Values from experiment

- CeIrAl4Si2 (tetragonal KCu4S3 type, P4/mmm, Z = 1, 30 K, neutron powder diffraction): volume of the conventional unit cell (lab-measured) 143.3 Å³, or 17.91 Å³ per atom